Simulation summary

Within r2SCAN+DMFT at 600 K with a fixed double counting, Ti5Sc7Mg6S24 (P-3m1) (double counting: fixed, bands: r2scan, kelvin: 600) is found to have a magnetic-ion PDOS normalized to the total DOS at the poorer DMFT gap edge (0 when the gap is absent or determined by a wide band) of 0.00 %.
Within r2SCAN meta-GGA, Pt2IrNi (Cmmm) is found to have a Fermi-level density of states of 0.75 per eV per atom.
Within the RPA on formation and cohesion (on r2SCAN's orbitals), FeTa2B2 (P4/mbm) is found to have a formation energy in the random phase approximation of -0.70 eV/atom and a RPA atomization energy per atom of 7.01 eV/atom.
Within r2SCAN meta-GGA, oxygen-site nitrogen (N_O) (next to 2 Te) in Rb2TeO4 (I4/mmm) (1 in 20) is found to have a net spin magnetization integrated over the cell of 1 Bohr magnetons and a highest spin magnetic moment among all atomic sites of 0.713 Bohr magnetons.
Within r2SCAN+rVV10, a neutral selenium vacancy defect (Vac_Se) in AlCdSbSe (Pca21) (Se-rich) is found to have a defect formation energy of 3.28 eV.
CuLaBaO4 (I4mm) was studied in r2SCAN meta-GGA, where its ∂E_g/∂p equals 13.6 meV/GPa, its calculated dE_g/d ln V equals -1.68 eV, its calculated V(∂E_g^dir/∂V) equals -1.68 eV, its d(log moment)/d(log volume) equals 0.28 and its bulk modulus equals 123 GPa.
Within r2SCAN+rVV10, C11H9N3O (P-1) is found to have an electron m* at 6° relative to [101] of 8.9 mₑ and a conduction-band effective mass 25° off the bc-plane normal of 15 mₑ.
Within DFT (PBEsol), alpha-HgNa is found to have a ΔE_f of -0.25 eV/atom. When it is measured, the formation enthalpy is -47.3 kJ/mol (powder, 291 K, calorimetry).
Within WC, AlTaK2O6 (Fm-3m) (-4.5% uniaxial strain along [001]) is found to have a DOS near E_F (about ±0.2 eV) of 0.617 states/eV per atom.
Within r2SCAN meta-GGA, Ga5Ir6Sc (Immm) is found to have a spectral reflectance R(λ) at 450 nm of 44 %, a spectral reflectance R(λ) at 550 nm of 44 %, a spectral reflectance R(λ) at 633 nm of 48 % and a spectral reflectance R(λ) at 650 nm of 48 %.
Na8TiAs4 (Fd-3m) (at 300 K) was studied in r2SCAN meta-GGA, where its median heat-carrier MFP equals 22 nm, its median v_g of heat-carrying phonons equals 2.2 km s⁻¹ and its median lifetime of heat-carrying phonons equals 7.2 ps.
Within mBEEF, HfGa2CdO6 (P-6m2) (remark: doubtful: the cell isn't fully relaxed) is found to have a ΔE_f of -1.88 eV/atom.
AlPtTa (F-43m) was studied in r2SCAN meta-GGA, where its a-axis lattice constant equals 6.035 angstrom, its density ρ equals 12.18 g cm⁻³, its mean distance to the closest neighbouring atom equals 2.613 angstrom and its shortest interatomic contact equals 2.613 angstrom.
Within r2SCAN meta-GGA, Sc8MgS4 (I4/m) is found to have a real part of the dielectric function at 633 nm of 0.71 and an imaginary permittivity ε″ at 633 nm of 12.
Within DFT (PBEsol), LaPdSn (Pnma) is found to have a density ρ of 8.53 g cm⁻³, an energy above the convex hull of competing phases of 28 meV atom⁻¹ and a D(E_F) of 0.89 per eV per atom.
Within r2SCAN with HSE06 band edges, a cadmium vacancy defect (Vac_Cd) in ordered Cd0.25Zn0.75Se (P-43m) (remark: further charges may be stable) is found to have a (+2/0) defect level above the top of the valence band of 0.28 eV, a (+2/0) defect level below the bottom of the conduction band of 1.82 eV, a (-1/-2) defect level above the top of the valence band of 1.01 eV and a (-1/-2) defect level below the bottom of the conduction band of 1.08 eV.
MnEuOTe2 (C2/m) was studied in r2SCAN meta-GGA, where its net magnetic moment μ equals 2.03 μB/atom.
Sc2TiC2 (C2/c) (on the lattice of Sc2VC2) was studied in r2SCAN meta-GGA, where its DOS near E_F (about ±0.2 eV) equals 0.453 states/eV per atom.
Ga7Pt3 (Im-3m) was studied in r2SCAN meta-GGA (remark: metallic, and in good metals electrons carry most of the heat), where its ratio of bulk to shear moduli (K/G) equals 2.32, its speed of longitudinal sound waves equals 4.40 km s⁻¹, its transverse acoustic velocity equals 2.30 km s⁻¹, its v_m equals 2.57 km s⁻¹, its T_Debye equals 298 K and its κ_L,min equals 0.76 W/(m K).
MgRuO4 (P21/c) was studied in r2SCAN meta-GGA, where its net magnetic moment μ equals 0.00 μB/atom.
NaCO3 (R-3c) was studied in DFT (PBEsol), where its spectral reflectance at 589 nm equals 26.30 %, its refractive index at a wavelength of 589 nm equals 1.571, its extinction coefficient at 589 nm equals 1.385, its refractive index at a wavelength of 193 nm equals 1.705 and its extinction coefficient at 193 nm equals 0.012. As measured, NaCO3 (phase not stated) has a refractive index of 1.458 (single crystal, middle principal value, immersion).
HfCrNSe2 (R-3m) was studied in r2SCAN+rVV10, where its volume per atom equals 17.6 Å3/atom.
Within r2SCAN+rVV10, monolayer Mo0.75W0.25S2 stacked on monolayer GaS is found to have an interface binding energy of 15.1 meV Å⁻², an interlayer spacing of 3.43 angstrom and an interface dipole energy of 0.0632 eV.
Within DFT (PBEsol), La (Im-3m) (at 2 GPa) is found to have a DOS near E_F (about ±0.2 eV) of 2.688 states/eV per atom, a mean carrier speed at the Fermi energy of 3.370 10⁵ m/s, an elastic tensor component C11 of -10.14 GPa, an elastic tensor component C12 of 56.18 GPa and an elastic tensor component C44 of 5.17 GPa. Measurements on La (bcc, Im-3m) at ambient pressure find a C44 of 10 GPa (bcc phase, stabilised by temperature).
Within r2SCAN meta-GGA, a NbNi3/β-Ga2O3(001) Schottky junction is found to have an interfacial energy of 1.66 J/m^2.
Within r2SCAN meta-GGA, RuSeS (Pmn21) is found to have a largest squared electromechanical coupling factor for thickness-shear vibration of 0.0 %, a largest thin-film piezoelectric coefficient e_31,f of 0.12 C/m2 and a maximum energy harvesting figure of merit of 0.08 GPa.
Zn2FeEr (P-1) was studied in r2SCAN meta-GGA (remark: 4f moments left out), where its maximum on-site magnetic moment equals 2.86 Bohr magnetons, its saturation magnetisation μ_0M_s equals 0.45 T and its abs(P(E_F)) equals 16 %.
Within r2SCAN+U, BaSrFe4O8 (Imm2) is found to have a largest magnetic moment from the spin density integrated over an atomic sphere of 3.66 Bohr magnetons and a stabilization energy of the best altermagnetic state over the best competing magnetic state of -68 meV per magnetic atom.
Within r2SCAN meta-GGA, Pt6RhGe (Fmmm) is found to have an unscreened intraband plasma energy of 4.22 eV, a lowest principal unscreened plasma frequency of 3.53 eV, a −Re(ε)/Im(ε) at a wavelength of 633 nm of 0.70, an α_s (opaque sample) of 27 %, a light transmittance τ_v of a 10 nm layer of 17 % and a bandwidth of hyperbolic dispersion of 0.00 eV.
NiZnO2 (R-3m) was studied in r2SCAN+U, where its basal-plane hole effective mass equals 1.2 mₑ and its m_h* (∥ c) equals 6.3 mₑ.
Within r2SCAN+rVV10, TiO2(112) [I41/amd] on top of cubic AlAs(110) is found to have an ideal work of separation (W_sep) of 0.90 J/m^2, a shortest nearest-neighbor distance across the interface of 1.74 angstrom and an interface dipole potential of -0.15 eV.
Within r2SCAN+rVV10, I4/mmm NbPd3(101) on R-3c GaF3(01-12) (remark: this method failed a lab check: work of separation) is found to have an ideal work of separation (W_sep) of 2.02 J/m^2.